DFT-HSE06 run on Sr2GaSbO6 (space group R-3) finished: theoretical band gap Eg = 3.36 eV; vs observed: Sr2GaSbO6 (B-site ordered tetragonal double perovskite, I4/m): band gap 3.83 eV (powder, 300 K, diffuse reflectance)
DFT-HSE06 run on LiHoF4 (space group I41/a) (remark: 4f levels left out) finished: theoretical band gap Eg = 10.28 eV
DFT-HSE06 run on Bi2InO4F (space group C2/m) finished: theoretical band gap Eg = 3.42 eV
DFT-HSE06 run on Cs2Pa3IrO12 (space group C2/m) finished: theoretical band gap Eg = 1.18 eV
DFT-HSE06 run on SrIr2In2 (space group I4/mmm) finished: theoretical band gap Eg = 0.00 eV
DFT-HSE06 run on Mg2RhP (space group Amm2) finished: theoretical band gap Eg = 0.00 eV
GW (G0W0@r2SCAN) run on CdHg3ZnS5 (space group R3m), at 1.5 GPa finished: theoretical band gap Eg = 0.77 eV
r2SCAN+rVV10 run on SrCa5O6 (space group C2/m) finished: theoretical band gap Eg = 4.06 eV
DFT-HSE06 run on WMoSe3S (space group P-6m2) finished: theoretical band gap Eg = 1.00 eV
DFT-HSE06 run on SnV3Br8 (space group R-3m) finished: theoretical band gap Eg = 3.21 eV
DFT-HSE06 run on HgZnS2 (space group Pna21) finished: theoretical band gap Eg = 1.72 eV
DFT-r2SCAN run on Sc10RuPd3 (space group P63/mmc) finished: theoretical band gap Eg = 0.00 eV